First-principles data

Q: What does hybrid DFT (HSE06) give for La2AgP2O (C2/m)?
A: The theoretical minimum direct band gap is 0.652 eV.

Q: What does hybrid DFT (HSE06) give for SrCu6F8 (R-3) (+2.25% biaxial strain in the (0001) plane, other dimensions held)?
A: The theoretical minimum direct band gap is 1.955 eV.

Q: What does LDA (VWN) give for Ba2LaNbO6 (R-3)?
A: The theoretical minimum direct band gap is 3.221 eV.

Task: estimate the hybrid DFT (HSE06) result for SnGeSi (Imm2).
Answer: theoretical minimum direct band gap 0.620 eV

Q: What does r2SCAN+D3(BJ) give for beta-WSi2 (remark: doubtful: the gap is so narrow that the bands may be crossed or inverted)?
A: The theoretical minimum direct band gap is 0.842 eV.

Q: What does vdW-DF-C09 give for Ag2LiInBr2Cl4 (P1)?
A: The theoretical minimum direct band gap is 1.520 eV.

Q: What does hybrid DFT (HSE06) give for GeS2 (I-42d) (at 2 GPa)?
A: The theoretical minimum direct band gap is 3.867 eV.

Q: What does hybrid DFT (HSE06) give for Mg6GeO8 (Fm-3m) (-0.8% biaxial strain in the (001) plane)?
A: The theoretical minimum direct band gap is 6.296 eV, the direction-averaged hole mass mh (harmonic mean) is 1.464 m_e, the total energy per atom referenced to zero strain is 1.318 meV/atom and the avg. in-plane stress (+ = tension) is -2.540 GPa.

Task: estimate the HSE06+D3 result for an isolated sheet of Po3Bi2.
Answer: theoretical minimum direct band gap 1.048 eV

Task: estimate the DSH result for M-type YTaO4 (at 4.5 GPa).
Answer: theoretical minimum direct band gap 7.002 eV
Experiment gives YTaO4 (C2/c) at ambient pressure a band gap of 5.0 eV (transmittance).

Task: estimate the hybrid DFT (HSE06) result for LaThN2I (P21/m) (at 1 GPa).
Answer: theoretical minimum direct band gap 3.304 eV

Q: What does HISS give for the (100) facet of CaHOF (Pmn21) (10.6 Å film)?
A: The theoretical minimum direct band gap is 6.619 eV.

Q: What does DD-RSH-CAM give for Ca2SiO4 (I4/mmm) (at 16 GPa)?
A: The theoretical minimum direct band gap is 8.819 eV.

Q: What does GLLB-SC give for Sr2SbTaO6 (R-3) (at 6 GPa)?
A: The theoretical minimum direct band gap is 2.621 eV.

Task: estimate the vdW-DF-C09 result for α-WCl6 (at 6 GPa).
Answer: theoretical minimum direct band gap 1.103 eV

Task: estimate the DFT (r2SCAN) result for zinc-blende BeSe (F-43m).
Answer: theoretical minimum direct band gap 5.018 eV
As measured, it has a smallest direct gap of 5.5 eV (zincblende, direct gap at zone centre).